DFT results

Q: What does HSE06+BSE give for CaLa2HfO6 (No. 146) (remark: doubtful)?
A: The binding energy of the first direct exciton is 0.860 eV, the first bright exciton energy EX is 5.474 eV and the refractive index at 589 nm including excitonic effects is 2.102.

Q: What does HSE06+BSE give for HfSiO4 (I41/amd) (+1% biaxial strain in the (001) plane)?
A: The binding energy of the first direct exciton is 1.054 eV, the first bright exciton energy EX is 6.410 eV and the refractive index at 589 nm including excitonic effects is 1.985.

Q: What does HSE06+BSE give for Si2H2Cl4 (P21/c) (at 4 GPa)?
A: The binding energy of the first direct exciton is 1.321 eV, the first bright exciton energy EX is 4.423 eV and the refractive index at 589 nm including excitonic effects is 1.966.

Task: estimate the HSE06+BSE result for Rb3ClBr2 (P-3m1).
Answer: binding energy of the first direct exciton 1.116 eV, first bright exciton energy EX 4.367 eV and refractive index at 589 nm including excitonic effects 1.732

Q: What does HSE06+BSE give for C4H8N2O4 (No. 12) (sheared by +1.2% between the [100] and [010] axes)?
A: The binding energy of the first direct exciton is 2.839 eV and the first bright exciton energy EX is 3.510 eV.

Q: What does HSE06+BSE give for LiFeHf2O6 (No. 146)?
A: The binding energy of the first direct exciton is 1.045 eV, the first bright exciton energy EX is 3.717 eV and the refractive index at 589 nm including excitonic effects is 2.101.

Task: estimate the HSE06+BSE result for CsK2TlF4 (No. 8).
Answer: binding energy of the first direct exciton 1.358 eV, first bright exciton energy EX 4.002 eV and refractive index at 589 nm including excitonic effects 1.794

Task: estimate the HSE06+BSE result for CClF3 (Cmc21) (at 2 GPa).
Answer: binding energy of the first direct exciton 3.878 eV, first bright exciton energy EX 7.115 eV and refractive index at 589 nm including excitonic effects 1.560

Task: estimate the G0W0+BSE result for Ba2GaNbO6 (Fm-3m).
Answer: binding energy of the first direct exciton 1.016 eV and refractive index at 589 nm including excitonic effects 2.163

Q: What does HSE06+BSE give for tetragonal BaWO4 (+1% (100) biaxial strain)?
A: The binding energy of the first direct exciton is 2.087 eV, the first bright exciton energy EX is 4.635 eV and the refractive index at 589 nm including excitonic effects is 1.913.
As measured, unstrained BaWO4 (I41/a) has a refractive index of 1.84.

Task: estimate the HSE06+BSE result for Kr (No. 194) (under 0.5 GPa).
Answer: binding energy of the first direct exciton 1.669 eV, first bright exciton energy EX 7.032 eV and refractive index at 589 nm including excitonic effects 1.539
Measurements on Kr (solid, Fm-3m) find an exciton binding energy of 1.53 eV (depends on the exciton model applied). Measurements on Kr (solid, Fm-3m) at ambient pressure find a refractive index of 1.367 (at 589 nm, 67 K).

Task: estimate the HSE06+BSE result for HfSi3O8 (No. 12).
Answer: binding energy of the first direct exciton 0.656 eV and refractive index at 589 nm including excitonic effects 1.915